Simulation summary

Crystal; Symmetry; System; Method; Remark; Result; expt.
V6NiSb; Pm-3; -; r²SCAN + SOC; -; "V orbital magnetic moment (spin quantization axis along a) -0.005 μB; Ni orbital magnetic moment (spin quantization axis along a) 0.033 μB"; -
Bi2PdZrO6; No. 5; O vacancy, growth environment most conducive to this defect, lattice site 4c (0.09, 0.2, 0.3); r²SCAN with HSE06 band edges; further charges may be stable; "defect formation energy of the +2 charge state for E_F at the valence band edge -1.17 eV; defect formation energy of the +1 charge state for E_F at the valence band edge 0.39 eV; defect formation energy of the 0 charge state for E_F at the valence band edge 1.79 eV"; -
MnIn2HfO6; No. 146; -; r²SCAN+U; -; "Pugh ratio (K/G) 2.73; longitudinal speed of sound 5.83 km s⁻¹; v_t 2.89 km s⁻¹; average acoustic velocity 3.25 km s⁻¹; characteristic Debye temperature Θ 416 K; κ_ph,min 1.2 W/m-K"; -
C15 ScIr2; Fd-3m; -; optB86b-vdW; -; E_f -0.74 eV per atom; formation enthalpy = -198.9 kJ/mol (powder, direct synthesis calorimetry)
Sc3VO7; C2221; -; r²SCAN + SOC; -; "ratio of a-axis electrical conductivity to relaxation time at 900 K without doping 8.3e-05 ×10¹⁸ per Ω m s; σ_b/τ (undoped, 900 K) 8.3e-05 ×10¹⁸ per Ω m s; undoped electrical conductivity over relaxation time along the c axis at 900 K 0.00014 ×10¹⁸ per Ω m s"; -
Cu2HgSnSe3S; No. 8; (010) slab; RPBE; -; RPBE adsorption energy of H 0.38 eV; -
K3PuO4(OH)2·2H2O; No. 14; -; r²SCAN+U; -; "energy above the ground-state hull 0.0 meV atom⁻¹; mass density 3.79 g/cc"; -
HfTi5Cr6C9; Cm; -; r2SCAN meta-GGA; -; volume 10.8 Å³ per atom; -
Sc3Zr2; No. 63; -; r²SCAN+rVV10; -; "ω_p (E ∥ a) 1.89 eV; ω_p,b 2.25 eV; Drude plasma frequency for E ∥ c 3.23 eV; intraband plasma frequency maximised over crystal directions 3.23 eV"; -
Zn2In2S5; No. 160; p-type conduction; HSE06 + SOC; -; "900 K Seebeck coefficient when doped to 1e+18 carriers per cubic centimeter 448 μV/K; 900 K Seebeck coefficient when doped to 1e+19 carriers per cubic centimeter 444 μV/K; 900 K Seebeck coefficient when doped to 1e+20 carriers per cubic centimeter 249 μV/K; 900 K Seebeck coefficient when doped to 1e+21 carriers per cubic centimeter 61 μV/K"; -
CrV2MoO6; No. 146; -; HSE06 hybrid DFT; -; "maximum magnitude of the atomic-sphere moment μ(Cr) 2.46 μB; maximum magnitude of the atomic-sphere moment μ(Mo) 1.55 μB; maximum magnitude of the atomic-sphere moment μ(V) 1.52 μB"; -
Sc6Mn2In; No. 71; -; r2SCAN meta-GGA; -; magnetic moment 0.00 Bohr magnetons per atom; -
Rb8H3Cl4F; No. 166; -; r²SCAN + SOC; -; E_g (r2SCAN+SOC) 4.16 eV; -
alpha-PtO2; No. 186; -; r²SCAN+rVV10; -; "shear modulus G 57.9 GPa; Young's modulus E 145 GPa; Poisson's coefficient ν 0.25; mass density 10.9 g/cc; bulk modulus of elasticity 57.9 GPa; elastic anisotropy (universal index) 7.2"; "PtO2 (P-3m1): density = 10.2 g/cm³; PtO2 (Pa-3): bulk modulus = 314 GPa"
NiRh4CuAl2; No. 123; -; r2SCAN meta-GGA; -; "magnetic moment at the Ni site 1.17 μB; magnetic moment at the Rh site 0.34 μB"; -
Y3AgAl3Ge2; P-62m; -; r2SCAN meta-GGA; -; "ε_2 at 3 eV excluding the intraband (Drude) term 18; ε_2 at 5 eV excluding the intraband (Drude) term 6.8"; -
Mn3FeIr4; No. 47; -; r2SCAN meta-GGA; -; magnetic moment 0.06 Bohr magnetons per atom; -
Pb7SnS6Se2; No. 2; Bi substituting for Pb (next to 5 S and 1 Se), 1 in every 14 substituted; HSE06 hybrid DFT; doubtful: the cells may differ in a second way, such as a distortion that only some of them made, so their differences needn't come from the stated change; "theoretical widest band gap in the vicinity of the Fermi level 0.613 eV; theoretical energy gap between occupied and unoccupied states 0.000 eV"; -
trirutile Bi2MgO6; -; -; r2SCAN meta-GGA; -; electron effective mass 0.19 m₀; -
hexagonal Nb5Ge3; -; neutral interstitial Ge, 32-atom simulation cell, Ge-rich chemical potentials; r2SCAN meta-GGA; -; ΔE_f -0.89 eV; -
Ta2Co2Al; No. 127; ε_biax = +1.5% in the (001) plane; r2SCAN meta-GGA; -; (001) out-of-plane strain -1.658 %; -
RuSn2; No. 140; -; DFT-LDA; -; average DOS within approximately ±0.2 eV of the Fermi level 0.627 states/eV per atom; -
K3Cu(CN)4; No. 161; -; r2SCAN meta-GGA; -; "root-mean-square displacement of potassium along the c axis at 298 K 0.161 Å; K RMS displacement ⊥ c at 298 K 0.201 Å; root-mean-square displacement of copper along the c axis at 298 K 0.163 Å; Cu RMS displacement ⊥ c at 298 K 0.161 Å; root-mean-square displacement of carbon along the c axis at 298 K 0.159 Å; C RMS displacement ⊥ c at 298 K 0.168 Å"; -
Sr2MgIr4Ga3; No. 115; 193Ir Mössbauer parameters; r2SCAN meta-GGA; -; mean IS (vs. metallic Ir) 0.53 mm/s; -
Y2Ag2Zn3; No. 12; -; r2SCAN meta-GGA; -; "optical reflectivity R at 450 nm 48 %; optical reflectivity R at 550 nm 61 %; optical reflectivity R at 633 nm 67 %; optical reflectivity R at 650 nm 68 %"; -
Hf4Ta2Ga3C3; No. 15; -; r2SCAN meta-GGA; -; electronic DOS at the Fermi energy 0.29 per eV per atom; -
SrNiPtGa2; P4/nmm; -; r2SCAN meta-GGA; -; "3d orbital population per Ni atom (occupied states) 8.9; band center ε_3d − E_F of occupied Ni states -1.72 eV; 5d orbital population per Pt atom (occupied states) 9.1; band center ε_5d − E_F of occupied Pt states -3.54 eV; 4s orbital population per Ga atom (occupied states) 1.3; band center ε_4s − E_F of occupied Ga states -6.61 eV"; -
Sr2Ag2ZrSe5; No. 12; -; r2SCAN meta-GGA; -; volume 25.4 Å³ per atom; -
BaNiPdO4; Imma; -; HSE06 hybrid DFT; -; maximum magnitude of the atomic-sphere moment μ(Ni) 1.71 μB; -
Mn3SbTe3; No. 176; -; r²SCAN+rVV10; -; "phonon contribution to the Helmholtz free energy (T = 50 K) 21 meV atom⁻¹; phonon contribution to the Helmholtz free energy (T = 100 K) 14 meV atom⁻¹; phonon contribution to the Helmholtz free energy (T = 200 K) -13 meV atom⁻¹; phonon contribution to the Helmholtz free energy (T = 298 K) -51 meV atom⁻¹; phonon contribution to the Helmholtz free energy (T = 600 K) -214 meV atom⁻¹; phonon contribution to the Helmholtz free energy (T = 1000 K) -489 meV atom⁻¹"; -
YMgRh2Ge2; No. 164; -; r2SCAN meta-GGA; -; c-axis resistivity–mean free path product 15.71 10⁻¹⁶ Ω m²; -
CsTiO6I; No. 149; -; DFT-LDA; -; theoretical energy gap 1.91 eV; -